Gd8K8O13N3H3 [No. 166] by r²SCAN+U ΔSCF, scaled to measurement => est. first 4f-to-5d transition energy of Ce(III) in absorption 1.62 eV
Sc3Gd13O24 [No. 148], site: Gd1 by PBEsol ΔSCF, scaled to measurement => est. first 4f-to-5d transition energy of Ce(III) in absorption 2.21 eV
Ga2BaB2O7 [No. 63] by PBEsol ΔSCF, scaled to measurement => est. first 4f-to-5d transition energy of Ce(III) in absorption 4.28 eV